formula; space group; theory; result; expt.
rubidium thiocyanate (RbSCN); Cm, no. 8; r2SCAN; "mass density 2.13 g/cm^3; cohesive energy E_c 4.53 eV per atom"; -
ordered Ba0.25Sr0.75; Fm-3m, no. 225; PET-OMAD-S (machine-learned potential); incompressibility 10 GPa; -
BaHg2In2; I4/mmm, no. 139; r2SCAN; cell volume per atom 28.9 Å3/atom; -
elemental silver (Ag); Fm-3m, no. 225; PBEsol; "Poisson's ratio (Hill) 0.364; longitudinal sound speed in the polycrystalline material 3.914 km/s; v_t (polycrystal) 1.810 km/s; Debye temperature (elastic) 237.7 K"; Poisson's ratio = 0.37 (fcc), longitudinal speed of sound = 3650 m/s (298 K), transverse speed of sound = 1.61 km/s (isotropic), Debye temperature = 225 K (compiled low-temperature limit)